1. Ga7As2Sb5 in R3m: PBEsol lowest ω$_{opt}$(Γ) (< 0 if imaginary) 27.21 cm⁻¹, κ$_{l}$,avg (300 K) 16.25 W/m-K, κ$_{lat}$ ⊥ c at 300 K 17.34 W/m-K, κ$_{ph}$ ∥ c at 300 K 14.05 W/m-K, isotopically pure lattice thermal conductivity κ$_{pure}$ at 300 K, averaged over x, y and z 16.52 W/m-K
2. YbCdP$_{2}$O$_{7}$ in P-1, triclinic: r²SCAN density of states at the Fermi energy 0.32 per eV per atom
3. Gd$_{3}$CuO$_{6}$ in P-1, triclinic, temperature: 300: HSE06 (remark: without scattering by spins) largest eigenvalue of the κ$_{l}$ tensor at 300 K (HSE06 + BTE) 3.92 W/m-K, isotropic average of κ$_{l}$ at 300 K in the absence of isotopic disorder (HSE06 Boltzmann transport calculation) 3.51 W/m-K, κ$_{lat}$ (a axis, 300 K, HSE06 BTE) 3.73 W/m-K, HSE06 phonon thermal conductivity in the b direction at 300 K from Boltzmann transport theory 3.77 W/m-K, phonon thermal conductivity along c at 300 K from Boltzmann transport calculations with the HSE06 hybrid functional 2.96 W/m-K
4. BeNbTe in Cmcm, orthorhombic: r2SCAN+rVV10 G-modulus 32 GPa, tensile modulus 80 GPa
5. Zr$_{2}$Ru$_{3}$Sb$_{2}$ in R3m, rhombohedral, 121Sb Mössbauer spectrum: r²SCAN mean isomer shift δ with respect to InSb 2.86 mm/s
6. LiGaVO4 in C2/m: r2SCAN+U μ$_{0M}$ 0.16 T
7. CoRe$_{2}$O$_{8}$ in P-3m1, trigonal, nanosheet, thickness 1 layer: r2SCAN+rVV10 magnetization M 0.27 Bohr magnetons per atom
8. HfTiMoPd in P4mm, +3.6% biaxial strain in the (001) plane, other dimensions held: r²SCAN mean nearest-neighbour (NN) spacing 2.827 Å, min. Hf–1NN distance 2.890 Å, maximum distance from Hf to its first-shell neighbors 3.366 Å
9. BiGaIr2S6 in P2_1/m, V_Ir center, site 2e at 0.25 0.25 0.75: HSE06 (remark: further charges may be stable) charge-state transition level (1+/1−) referenced to the VBM 0.24 eV, charge-state transition level (1+/1−) under the CBM 1.40 eV, charge-state transition level (1−/2−) referenced to the VBM 0.36 eV, charge-state transition level (1−/2−) under the CBM 1.28 eV, charge-state transition level (2−/3−) referenced to the VBM 0.46 eV, charge-state transition level (2−/3−) under the CBM 1.18 eV
10. CoCrF6 in P-1, at 600 K: r2SCAN+U median MFP of heat-carrying phonons 7.8 nm, median v$_{g}$ (heat carriers) 3.4 km/s, median phonon scattering time for heat-carrying modes 2.2 ps
11. PdCu$_{2}$Zn$_{2}$ in Immm, orthorhombic: r²SCAN volume per atom 13.0 Å³ per atom
12. monolayer GaSe on Nb2CS2: r2SCAN+rVV10 ideal work of separation (unrelaxed) 0.267 J/m2, interlayer distance 3.38 Å, work function Φ of the contact 5.79 eV, vacuum-level shift ΔE$_{vac}$ upon sheet adsorption -0.291 eV
13. Zr$_{2}$Te$_{4}$O$_{11}$Br$_{2}$ in P-1, triclinic: r2SCAN+rVV10 G-modulus 27.4 GPa, tensile modulus 66.3 GPa, Poisson ratio 0.21, ρ$_{calc}$ 5.16 g cm⁻³, bulk modulus under hydrostatic loading 29.8 GPa, universal elastic anisotropy (A$_{U}$) 2.1
14. Fe$_{2}$P (diiron phosphide) in P-62m, hexagonal: AM05 spin moment at the Fe site 1.67 μ_B [expt.: ordered moment = 0.92 μB (single crystal, for Fe, 77 K, polarized neutron diffraction at liquid-nitrogen temperature)]
15. FeAg$_{2}$Cu$_{3}$Sn$_{6}$ in P3m1, trigonal: MVS magnetization M 0.21 Bohr magnetons per atom
16. amorphous Si3N4, V on Si's site, mean over sites: HSE06 (remark: this method failed its lab check in oxides; a learned potential made the glass) charge-state transition level (1+/0) referenced to the VBM 0.79 eV, donor ionization energy (1+/0) 3.42 eV, acceptor ionization energy (0/1−) 2.09 eV, charge-state transition level (0/1−) under the CBM 2.12 eV
17. Mg$_{2}$GaAs in R-3m, rhombohedral: r²SCAN per-atom electron population of the occupied As(4p) states 5.0, E$_{F}$-referenced center of mass of the occupied As 4p partial DOS -3.47 eV
18. C$_{12}$H$_{12}$N$_{2}$Te$_{2}$ in P-1, triclinic, P = 6 GPa: TASK electron effective mass 0.76 m₀
19. AgAs$_{3}$S$_{5}$ in C2/m, monoclinic: r²SCAN energy above the convex hull 84 meV per atom, cohesive energy per atom 3.00 eV per atom, ρ$_{calc}$ 4.29 g cm⁻³
20. InSe (indium monoselenide) in C2/m, monoclinic, uniaxial [001] strain of -1.5%: vdW-DF2 lowest ω$_{opt}$(Γ) (< 0 if imaginary) 51.21 cm⁻¹
21. Zn3(BO3)(PO4) in Cm: r²SCAN specific isochoric heat capacity c$_{v}$ at T = 298 K 0.575 J/g·K
22. NaFe$_{2}$Mo$_{3}$O$_{12}$ in P-1, triclinic: r2SCAN+U shifted to the HSE06 gap computed blueshift of the absorption onset from the bandgap 0.11 eV, photon energy at which the direct absorption coefficient reaches 10 μm⁻¹ 3.84 eV, linear absorption coefficient (direct transitions, 589 nm) 0.00 per μm, ideal PCE at 0.5 μm absorber thickness (direct transitions only) 13.3 %
23. Sr$_{4}$Mg$_{4}$Co$_{3}$Sn(PO$_{4}$)$_{8}$ in P1, triclinic: r2SCANh computed energy band gap 2.92 eV
24. In$_{5}$AlP$_{6}$ in Pmm2, orthorhombic: HSE06 computed largest energy gap near the Fermi level 1.742 eV, computed E$_{LUMO}$ − E$_{HOMO}$ 1.742 eV
25. trinickel phosphide (110) on a ruthenium dioxide (110) substrate: r2SCAN+rVV10 work of separation 1.61 J/m2, minimum distance across the interface d$_{min}$ 1.69 Å, work function difference (Ni$_{3}$P minus RuO$_{2}$) -0.61 eV
26. TiCrNiAl in F-43m, cubic, uniaxial [001] strain of +1.2%: LAK magnetization M 1.25 Bohr magnetons per atom
27. LiLa$_{4}$AuO$_{8}$ in Cmmm, orthorhombic: r²SCAN energy above the convex hull 0.0 meV per atom, cohesive energy per atom 6.08 eV per atom, ρ$_{calc}$ 7.13 g cm⁻³, ΔH$_{f}$ (incl. SOC) -2.989 eV per atom
28. NaAuCl$_{6}$ in C2/m, monoclinic: r2SCAN+rVV10 per-atom electron population of the occupied Au(5d) states 9.0, normalized first moment of the occupied Au 5d projected density of states about the VBM -3.60 eV, per-atom electron population of the occupied Cl(3p) states 5.3, normalized first moment of the occupied Cl 3p projected density of states about the VBM -2.05 eV
29. YAsTe in Pnma, orthorhombic, temperature: 300 K: r2SCAN+rVV10 50% thermal conductivity accumulation frequency 60 cm⁻¹, 90% thermal conductivity accumulation frequency 128 cm⁻¹
30. Ca4Te3Se in Cmmm: r2SCAN+rVV10 minimum Ca–Se interatomic distance 3.05 Å, minimum Ca–Te interatomic distance 3.12 Å
31. Na2Li2ZrO4 in C2/m: r²SCAN energy above the convex hull 30 meV per atom, cohesive energy per atom 4.99 eV per atom, ρ$_{calc}$ 3.30 g cm⁻³
32. Rb$_{2}$NpPu$_{2}$S$_{6}$ in C2/m, monoclinic: r2SCAN+rVV10 magnetization M 0.00 Bohr magnetons per atom